At the r2SCAN+rVV10 level, the face-centered cubic Al(100)/tetragonal PbTiO3(210) interface, coincidence cell 3 (remark: this method failed a lab check: work of separation) shows a work of separation of 1.50 J/m². According to the study of adsorption in HSE06+D4 (starting from r2SCAN's structures), the (10-1) facet of CrBa2S4 (P21/m) has an adsorption energy of H by HSE06+D4 of 0.10 eV. At the r2SCAN+rVV10 level, AgY5Te4 (I4/m) shows an absorption of a small sphere in water (400 to 700 nm) of 22 μm²/μm³ and an absorption of a small sphere in water (700 to 1350 nm) of 9.8 μm²/μm³. According to r2SCAN with HSE06 band edges, C_Sn in SnBa2 (Pnma) (under the most favorable growth conditions for the defect) has a formation energy with Fermi level in mid gap of 2.58 eV. According to PET-MAD-S 1.6 (machine-learned potential), Mo5Ta3 (Fmmm) has a bulk modulus of 174 GPa. At the DFT (r2SCAN) level, Na2W2O7 (sodium ditungstate) (Cmc21) shows a volume of 12.6 Å³ per atom. Experiment gives Na2W2O7 (Cmce) a volume of 14.36 Å³/atom (diffraction). According to DFT (r2SCAN), Cu3Mg2Y (P63/mmc) has a unscreened plasma energy of free electrons of 4.73 eV, a least unscreened plasma energy over polarisations of 4.29 eV, a lowest plasmon of 11.72 eV, a plasmonic quality −ε1/ε2 at 633 nm of 1.2, a sunlight absorbed by an opaque piece of 31 % and a daylight through a 10 nm film of 41 %. At the DFT (r2SCAN) level, Co3Sr8N8 (C2/m) shows a shear modulus of 34.3 GPa, a Young's modulus of 86.7 GPa, a Poisson ratio of 0.26, a density of 4.60 g/cm³, a hydrostatic bulk modulus of 58.9 GPa and a universal anisotropy index of 0.38. At the hybrid DFT (HSE06) level, ilmenite-type lithium tantalate shows a calculated least direct gap of 6.13 eV, a calculated band gap with spin-orbit coupling of 6.08 eV and a calculated least direct gap with spin-orbit coupling of 6.12 eV. Measurements on LiTaO3 (R3c) find a smallest direct gap of 4.9 eV (298 K) and a band gap of 4.53 eV (powder, diffuse reflectance). According to r2SCAN+rVV10, the (0001) facet of MoW2Se2S4 (P-6m2) (terminated by S over W, S and Se, from the bulk band edges) has a surface ionization energy of 5.35 eV. At the DFT (r2SCAN) level, the (110) facet of TcTa2C2 (P4/nmm) shows a surface energy of 1.95 J/m². At the DFT (r2SCAN) level, weberite-type TaLa3O7 shows a field gradient Vzz (Ta) of 12.6 ×10²¹ V/m², a field gradient's asymmetry (Ta) of 0.54, a quadrupole coupling size (Ta) of 967 MHz and a highest NQR line (Ta) of 201 MHz. According to PET-OMat-S (machine-learned potential), AgMgRbTe2 (I-4m2) has a bulk modulus of 19 GPa. According to DFT (r2SCAN), ScGeSbO6 (P42nm) has a strongest Raman line of 783 cm-1, a strongest Raman line percent of area of 20, a strongest Raman line efficiency of 56 ×10⁻⁹ per cm per sr, a total Raman efficiency of 280 ×10⁻⁹ per cm per sr and a mean electronic permittivity of 4.20. According to BEEF-vdW, CuAg2Co (P4/mmm) has an elastic constant C33 of 123.7 GPa, an elastic constant C44 of 56.66 GPa, a largest spin moment on one atom of 1.839 μB, a Poisson's ratio (Hill average) of 0.337, a longitudinal speed of sound in a polycrystal of 4.049 km/s and a transverse speed of sound in a polycrystal of 2.009 km/s. At the G₀W₀@r2SCAN, before the exciton level, layered lithium niobite shows a calculated band gap by G0W0, before the exciton of 2.50 eV. At the r2SCAN with HSE06 band edges level, V_O in Bi14O36Se5 (C2) (Wyckoff 4c, x = 0.23, y = 0.22, z = 0.31, at equilibrium with the competing phases the host would decompose into) (remark: further charges may be stable) shows a formation energy with Fermi level in mid gap of 1.93 eV. At the HSE06, as a correction to r2SCAN+rVV10 level, the (210) surface of tetragonal BaTiO3 (P4mm) (against: Si) shows a surface ionisation energy by HSE06 of 5.97 eV and a surface electron affinity by HSE06 of 2.66 eV. When BaTiO3 (P4mm) is measured, the surface electron affinity is 3.82 eV. At the r2SCAN+rVV10 level, AlAg2 (I4/mmm) shows a density of states within about 0.2 eV of the Fermi level of 0.209 states/eV per atom and a mean Fermi velocity of 12.52 10⁵ m/s. At the DFT (PBEsol) level, Zr2N (I41/amd) shows a shear modulus of 92 GPa and a Young's modulus of 233 GPa. At the DFT (r2SCAN) level, Ir2RuBa4O10 (Cmc21) shows an energy above hull of 0.0 meV/atom, a cohesive energy of 5.41 eV/atom, a density of 7.83 g/cm³ and a formation energy with spin-orbit coupling of -2.057 eV/atom. According to r2SCAN+rVV10 with HSE06 band edges, cubic PbF2(111) on a cubic BaF2(111) substrate has a valence offset (film less substrate) of 2.14 eV and a conduction offset (film less substrate) of -1.27 eV. At the DFT (r2SCAN) level, BaCa2Zn2 (Cmmm) shows an electrons per atom (filled shells, Ba 5p) of 6.0, a band centre from the Fermi level (filled shells, Ba 5p) of -14.45 eV, an electrons per atom (filled shells, Zn 3d) of 10 and a band centre from the Fermi level (filled shells, Zn 3d) of -7.34 eV. At the r2SCANh level, titanite-type CaSi2O5 (C2/c) shows an energy of formation of -3.15 eV per atom. In the lab, CaSi2O5 (P-1) shows a formation enthalpy of -2483 kJ/mol (by high-temperature oxide melt calorimetry).